Simulation summary

[r2SCAN+rVV10] K3CeU2S6 (space group C2/m): spontaneous magnetization = 0.25 T
[r2SCAN] monoclinic NaBaCuO2 (space group P2/c, no. 13): shortest Cu–O distance = 1.81 Å, shortest Na–O distance = 2.42 Å, shortest Ba–O distance = 2.72 Å
[TASK] orthorhombic KWSbO6 (space group Ima2, no. 46): calculated offset of the lowest direct gap above the band gap from the TASK meta-GGA = 0.18 eV
[r2SCAN] Pd8TeSe2 (space group C2/m): Drude plasma frequency = 3.45 eV, Fermi velocity vF (rms) = 4.03 ×10⁵ m/s, electrical resistivity times electron MFP = 17.5 ×10⁻¹⁶ Ω m², lowest Drude plasma frequency = 2.47 eV, largest principal value of ωp = 3.95 eV, resistivity–mean free path product along the best axis = 13.2 ×10⁻¹⁶ Ω m²
[r2SCAN+rVV10] UCl3·7H2O (space group P-1): calculated band-gap energy = 1.46 eV
[vdW-DF-C09] tetragonal ScGaAlN3 (space group I4mm, no. 107), +1.6% uniaxial strain along [001], other dimensions held: E_strain = 2.804 meV atom⁻¹, axial stress under uniaxial loading (tensile positive) = 5.554 GPa
[r2SCAN+D3(BJ)] γ-gallium selenide, at 4.5 GPa: calculated band-gap energy = 1.07 eV; vs lab value: GaSe (R3m) at ambient pressure: band gap 2.1 eV (Photoluminescence)
[r2SCAN+rVV10] HfSSe/WTeSe bilayer: interlayer binding energy = 15.74 meV/Å^2, interlayer distance d = 3.474 Å, interfacial dipole = 0.063 eV
[HSE06] hexagonal CsTbO2 (space group P6_3/mmc, no. 194) (remark: 4f levels left out): calculated band-gap energy = 4.21 eV
[DD-RSH-CAM] 2H-WSe2 (space group P63/mmc), In on W's site (remark: further charges may be stable): full width at half maximum of the emission band at 300 K for electron capture at charge 0 = 0.16 eV
[r2SCAN + spin-orbit coupling] monoclinic Na2Al2Se3S (space group C2, no. 5): valence-band spin-splitting energy = 0.00 meV, spin-splitting coefficient αVB = 0.11 eV Å, spin-splitting energy ΔE (CB) = 0.00 meV
[r2SCAN] CuAu-ordered GaAlN2: bulk modulus B = 204 GPa
[HSE06] trigonal BaOsTeO6 (space group P312, no. 149): calculated band-gap energy = 1.32 eV
[r2SCAN] orthorhombic NiInGe (space group Pbcm, no. 57): magnetic moment = 0.00 Bohr magnetons per atom
[r2SCAN] orthorhombic Sc3RhGa2AlGe2 (space group Amm2, no. 38): per-atom electron population of the occupied Sc(3d) states = 1.9, normalized first moment of the occupied Sc 3d projected density of states about EF = -2.41 eV, per-atom electron population of the occupied Rh(4d) states = 8.4, normalized first moment of the occupied Rh 4d projected density of states about EF = -3.25 eV, per-atom electron population of the occupied Ga(4s) states = 1.0, normalized first moment of the occupied Ga 4s projected density of states about EF = -7.53 eV
[r2SCAN] orthorhombic Zr5AsP4 (space group Immm, no. 71): calculated band-gap energy = 0.00 eV
[r2SCAN] orthorhombic Y2RhIr4B4 (space group Fmmm, no. 69): formation enthalpy = -0.82 eV/atom
[r2SCAN] orthorhombic CaAg2GaAl (space group Imm2, no. 44): modulus of elasticity in shear = 16.1 GPa, Young's modulus = 44.6 GPa, Poisson's ratio ν = 0.38, mass per unit volume = 5.66 g/cc, bulk modulus = 60.2 GPa, universal anisotropy index A^U = 0.92
[r2SCAN] CaLa2Ni2Pt7 (space group R-3m): electric field gradient Vzz at Ca = 2.53 ×10²¹ V/m², Ca-site field-gradient asymmetry parameter = 0.00, magnitude of CQ(Ca) = 2.49 MHz, highest ν_NQR(Ca) = 0.535 MHz, La-site field-gradient asymmetry parameter = 0.00
[r2SCAN] In (space group I4/mmm): volume per atom = 26.3 Å^3/atom; vs lab value: volume 25.49 Å³/atom (diffraction)
[r2SCAN] tetragonal LaNiGe3 (space group I4mm, no. 107): electric field gradient Vzz at La = 0.22 ×10²¹ V/m², La-site field-gradient asymmetry parameter = 0.00, magnitude of CQ(La) = 1.08 MHz, highest ν_NQR(La) = 0.231 MHz, electric field gradient Vzz at Ni = -1.51 ×10²¹ V/m², Ni-site field-gradient asymmetry parameter = 0.00
[HSE06] Rh3Cu6InSn2 (space group C2/m), +1.5% shear strain between [010] and [100]: electronic density of states near the Fermi level (within about 0.4 eV) = 0.324 states/eV per atom, E_strain = 0.597 meV atom⁻¹, shear stress σs = 0.881 GPa
[r2SCAN+rVV10] tetragonal In3SnTe4 (space group I4/mmm, no. 139): L* value = 79, CIELAB a* = -8, b* = -4, C*ab = 9
[r2SCAN] tetragonal Nb5Ga2Sb (space group I4/mcm, no. 140): average Nb Bader charge = 0.66 e, average Ga Bader charge = -0.99 e, average Sb Bader charge = -1.30 e